Reported measurements

Experiment gives Ca2GeO4 (K2NiF4 type, I4/mmm, Z = 2, 298 K, X-ray powder diffraction) a conventional cell volume of 162.6 Å³.

Experiments find that NpSO (P4/nmm, 6 atoms per cell, diffraction) has a conventional cell volume of 97.35 Å³.

Experiments find that Ca3Co2O6 (R-3c, hexagonal axes, Z = 6, powder, 300 K, X-ray diffraction) has a conventional cell volume of 741.1 Å³.

Experiment gives TlSb3S5 (P21/c, 36 atoms per cell, diffraction) a conventional cell volume of 921.2 Å³.

Experiment gives FeSn2 (CuAl2 type, I4/mcm, 12 atoms per cell) a conventional cell volume of 227.1 Å³.

Experiment gives Si2Ge3P6O25 (P-31c, Z = 2, diffraction) a conventional cell volume of 913.9 Å³.

Experiments find that Sr2MnSi2O7 (P-421m, Z = 2, 293 K, diffraction) has a conventional cell volume of 341.1 Å³.

Experiment gives CdH7C3NO6 (Pna21, Z = 4, 293 K, diffraction) a conventional cell volume of 718.6 Å³.

Experiment gives MnHgC4Se4N4 (I-4, 28 atoms per cell, 295 K, diffraction) a conventional cell volume of 601 Å³.

Experiment gives Mg2Zn11 (D8c, Pm-3, Z = 3) a conventional cell volume of 625.5 Å³.

Experiment gives HgAsF7 (P21/c, 36 atoms per cell, 150 K, diffraction) a conventional cell volume of 536.4 Å³.

Experiment gives Tl2CdSnTe4 (I-42m, Z = 2, 175 K, diffraction) a conventional cell volume of 512.3 Å³.

Experiments find that InVO4 (Cmcm, Z = 4) has a conventional cell volume of 324.6 Å³.

Experiments find that HgBa2CuO4 (Hg-1201, P4/mmm, Z = 1, 6.3% of HgO-layer oxygen sites occupied) has a conventional cell volume of 143.2 Å³.

Experiment gives ZrOs2 (P63/mmc, Z = 4, diffraction) a conventional cell volume of 198.8 Å³.

Experiments find that H7C6S3N (P-1, Z = 2, 150 K, diffraction) has a conventional cell volume of 392.4 Å³.

Experiments find that Cs2GeCl6 (I1_1, Fm-3m, Z = 4) has a conventional cell volume of 1064 Å³.

Experiments find that CaGaSnH (P3m1, Z = 1, diffraction) has a conventional cell volume of 82.73 Å³.

Experiments find that Ga2O3 (R-3c, hexagonal axes, Z = 6, powder) has a conventional cell volume of 288.8 Å³.

Experiments find that NaIO4 (I41/a, Z = 4, diffraction) has a conventional cell volume of 340.3 Å³.

Experiment gives CeMgZn2 (Heusler-type cubic, Fm-3m, 16 atoms per cell, polycrystal, 298 K, X-ray diffraction) a conventional cell volume of 346.4 Å³.

Experiment gives Ni (Fm-3m, 4 atoms per cell, powder, standard reference value, from (222) reflection, X-ray diffraction) a conventional cell volume of 43.76 Å³.